Task: estimate the r2SCAN result for monoclinic dicalcium ruthenate (P2$_{1}$/c, no. 14).
Answer: shear modulus 44 GPa and tensile modulus 120 GPa

Q: What does r2SCAN shifted to the HSE06 gap give for orthorhombic Gd$_{3}$GaO$_{6}$ (Cmc2$_{1}$, no. 36)?
A: The photon energy at which the direct absorption coefficient reaches 1 μm⁻¹ is 5.55 eV, the calculated optical absorption onset relative to E$_{g}$ is 0.26 eV, the photon energy at which the direct absorption coefficient reaches 10 μm⁻¹ is 6.13 eV, the α$_{direct}$ at λ = 589 nm is 0.00 per μm and the ideal solar cell efficiency for a 0.5 μm thick absorber with direct absorption only is 0.0 %.

Task: estimate the GW (G0W0 from PBEsol) result for half-Heusler TaIrGe (lattice fixed to that of TaIrSi).
Answer: calculated smallest direct gap 2.211 eV

Q: What does r2SCAN+U shifted to the HSE06 gap give for triclinic V$_{2}$(PO$_{4}$)(P$_{2}$O$_{7}$) (P$\bar{1}$, no. 2)?
A: The static refractive index n(0) is 2.03, the optical dielectric constant is 4.11, the refractive index at 589 nm is 1.24, the Δn (long-wavelength limit) is 0.392, the 589 nm birefringence is 0.840 and the photon energy at which the direct absorption coefficient reaches 1 μm⁻¹ is 1.42 eV.

Task: estimate the r2SCAN+rVV10 result for tetragonal Ba$_{2}$IrPdN (P4/mmm, no. 123).
Answer: Ba 5d projected DOS at the Fermi level (states/eV per Ba atom) 0.43, Ir 5d projected DOS at the Fermi level (states/eV per Ir atom) 0.50, Pd 4d projected DOS at the Fermi level (states/eV per Pd atom) 0.34 and N 2p projected DOS at the Fermi level (states/eV per N atom) 0.22

Q: What does r2SCAN+U shifted to the HSE06 gap give for orthorhombic Mg$_{14}$ZnCrO$_{16}$ (Pmmm, no. 47)?
A: The static refractive index n(0) is 1.74, the optical dielectric constant is 3.03, the refractive index at 589 nm is 1.78, the Δn (long-wavelength limit) is 0.061, the 589 nm birefringence is 0.118 and the photon energy at which the direct absorption coefficient reaches 1 μm⁻¹ is 2.90 eV.

Task: estimate the OFR2 result for hexagonal Ti$_{3}$GeC$_{2}$ (P6$_{3}$/mmc, no. 194).
Answer: E$_{f}$ -1.0 eV atom⁻¹

Q: What does AM05 give for orthorhombic Ni$_{5}$AgSn$_{2}$ (Amm2, no. 38)?
A: The N(E) within ~0.2 eV of E$_{F}$ is 0.619 states/eV per atom.

Q: What does r2SCAN give for tetragonal Gd$_{2}$VO$_{4}$(PO$_{4}$) (I$\bar{4}$m2, no. 119)?
A: The hole effective mass in the ab plane is 4.8 mₑ and the m$_{h}$* (∥ c) is 9.7 mₑ.

Task: estimate the r2SCAN+rVV10 result for barium peroxide (001) deposited on silicon disulfide (010).
Answer: work of separation 0.300 J m-2, minimum distance across the interface d$_{min}$ 3.40 angstrom and interface dipole Δ 0.0330 eV

Q: What does r2SCAN+rVV10 give for orthorhombic Na$_{3}$Br$_{2}$Cl (Immm, no. 71)?
A: The bulk elastic modulus is 26 GPa.

Task: estimate the r2SCAN+rVV10 result for ruthenium(10$\bar{1}$0) deposited on boron oxide (01$\bar{1}$1) (remark: this method failed a lab check: work of separation).
Answer: work of separation 0.680 J m-2

Q: What does PBEsol give for trigonal PdNi$_{2}$Ag$_{3}$In$_{9}$ (P3m1, no. 156)?
A: The N(E) within ~0.4 eV of E$_{F}$ is 0.308 states/eV per atom.

Task: estimate the r2SCAN result for a random alloy of CuGa0.125B0.875S2 (I-42d).
Answer: mean nearest-neighbour Ga–S distance 2.24 angstrom and mean nearest-neighbour B–S distance 1.96 angstrom

Task: estimate the r2SCAN+U result for monoclinic MgFe$_{2}$Mo$_{2}$O$_{8}$Cl$_{2}$ (C2/m, no. 12).
Answer: V$_{zz}$(Mo) -2.48 ×10²¹ V/m², asymmetry parameter of the electric field gradient at Mo 0.26, magnitude of the Mo quadrupole coupling constant 1.32 MHz, highest zero-field quadrupole resonance frequency of the Mo nuclei 0.390 MHz, V$_{zz}$(Cl) 8.59 ×10²¹ V/m² and asymmetry parameter of the electric field gradient at Cl 0.66

In experiments on In2S3 (β, I41/amd), the electronic permittivity is 6.5 (300 K, n-type). In experiments on In2S3 (γ, P-3m1), the refractive index is 2.84 (300 K, Sb-doped).
Q: What does HSE06 give for monoclinic indium sulphide (Cm, no. 8)?
A: The optical dielectric constant is 6.51, the refractive index is 2.55, the n$_{max}$ − n$_{min}$ is 0.258, the R (below E$_{g}$) is 0.191 and the electronic part of the polarisability (α$_{el}$) is 17.6 Å³ per formula unit.

Q: What does r2SCAN+rVV10 give for triclinic C$_{11}$H$_{14}$BrNO$_{2}$ (P$\bar{1}$, no. 2)?
A: The electron occupation of the 2p subshell per carbon atom is 2.8, the C 2p-band center vs. VBM (occupied states) is -4.44 eV, the electron occupation of the 1s subshell per hydrogen atom is 0.7, the H 1s-band center vs. VBM (occupied states) is -5.33 eV, the electron occupation of the 2p subshell per oxygen atom is 4.8 and the O 2p-band center vs. VBM (occupied states) is -2.94 eV.

Task: estimate the HSEsol result for the (110) surface of BaSrAgBi (F-43m) (11.5 Å film).
Answer: surface ionization energy 3.0 eV

Task: estimate the r2SCAN result for orthorhombic ZrTa$_{2}$C (Cmmm, no. 65).
Answer: Fermi-level DOS including spin-orbit effects 0.56 per eV per atom and cohesive energy including spin-orbit coupling 7.54 eV atom⁻¹

Q: What does r2SCAN + spin-orbit coupling give for tetragonal indium(II) telluride (remark: The undoped crystal's own electrons and holes change the coefficient by 10 μV/K or more up to 10¹⁹ per cm³ at 300 K, up to 10²⁰ at 600 K and up to 10²⁰ at 900 K, and the second set's often at heavier doping and lower temperature too. Those values, of which some even have their sign reversed, hang on the overlap, and on giving electrons and holes the same relaxation time. r2SCAN can close a real gap. HSE06 gives these bands a gap of 0.15 eV)?
A: The undoped conductivity σ along lattice vector a divided by scattering time τ at 300 K is 3.0 ×10¹⁸ per Ω m s, the undoped conductivity σ along lattice vector a divided by scattering time τ at 600 K is 6.2 ×10¹⁸ per Ω m s, the undoped conductivity σ along lattice vector a divided by scattering time τ at 900 K is 10 ×10¹⁸ per Ω m s, the undoped electrical conductivity over relaxation time along the c axis at 300 K is 2.4 ×10¹⁸ per Ω m s, the undoped electrical conductivity over relaxation time along the c axis at 600 K is 4.7 ×10¹⁸ per Ω m s and the undoped electrical conductivity over relaxation time along the c axis at 900 K is 7.5 ×10¹⁸ per Ω m s.

Q: What does r2SCAN give for monoclinic Ba$_{3}$Y$_{2}$Cu$_{2}$PtO$_{10}$ (C2/m, no. 12) (T/K = 600)?
A: The frequency ω at which the normalized cumulative κ$_{L}$ reaches 50% is 54 1/cm and the frequency ω at which the normalized cumulative κ$_{L}$ reaches 90% is 267 1/cm.

Q: What does r2SCAN+rVV10 with HSE06 band edges give for Fm-3m PbS(110) on P4mm BaTiO3(100)?
A: The valence-band edge of PbS above that of BaTiO$_{3}$ is 2.46 eV and the conduction-band edge of PbS above that of BaTiO$_{3}$ is -0.380 eV.

When RbC3O3 (C2/m) is measured, the volume is 13.95 Å³/atom (223 K, diffraction).
Q: What does r2SCAN give for RbC3O3 (C2/m)?
A: The volume is 14 Å^3/atom.

Task: estimate the r2SCAN+rVV10 shifted to the HSE06 gap result for triclinic Cs$_{13}$Nb$_{2}$In$_{6}$As$_{10}$ (P$\bar{1}$, no. 2).
Answer: static refractive index n(0) 2.93, optical dielectric constant 8.56, refractive index at 589 nm 3.30, Δn (long-wavelength limit) 0.331, 589 nm birefringence 0.783 and photon energy at which the direct absorption coefficient reaches 1 μm⁻¹ 0.73 eV